Calculated properties

r²SCAN+rVV10 run on Tl6BrCl5 (C2/m) finished: energy above hull (E_hull) = 39 meV/atom, crystal binding energy relative to isolated atoms = 2.98 eV atom⁻¹, calculated density = 6.27 g/cm^3, heat of formation with spin-orbit effects included = -1.044 eV atom⁻¹
r²SCAN run on Y2OS2 (P21/c) finished: electron effective mass = 2.50 m_e
PBEsol run on Ca2AgGa5 (Cmcm, no. 63) finished: frequency of the lowest Γ-point optical mode (negative values denote imaginary frequencies) = 48.30 cm^-1
r²SCAN+rVV10 run on 1T-titanium(IV) selenide (P-3m1, no. 164) finished: plasma frequency ωp = 1.64 eV, Fermi velocity vF (rms) = 3.63 ×10⁵ m/s, ρ0λ product = 76.4 ×10⁻¹⁶ Ω m², lowest plasma frequency ωp = 0.62 eV, maximum plasma frequency = 1.96 eV, ρ × λ (best axis) = 56.2 ×10⁻¹⁶ Ω m²; vs measured: plasma energy = 0.992 eV (single crystal, in the basal plane, 300 K, Drude-Lorentz fit to infrared reflectance)
r²SCAN+SOC run on Ta2Mn3Al (P63/mmc, no. 194) finished: orbital magnetic moment of tantalum with spins along [1 −1 0] = -0.002 μ_B
r²SCAN run on Hf4Ir3Pd (Pm, no. 6), 193Ir Mössbauer spectrum finished: mean isomer shift δ with respect to metallic iridium = 1.77 mm/s
HSE06 run on Mg2MnO3 (P-3m1, no. 164) finished: calculated bandgap energy = 4.07 eV
r²SCAN+rVV10 run on Sn0.53Ga0.25In0.22O1.77 glass (remark: a learned potential made the glass) finished: mean Born effective charge (BEC) on gallium atoms = 3.07 e, mean Born effective charge (BEC) on indium atoms = 3.38 e, mean Born effective charge (BEC) on oxygen atoms = -2.08 e, mean Born effective charge (BEC) on tin atoms = 4.07 e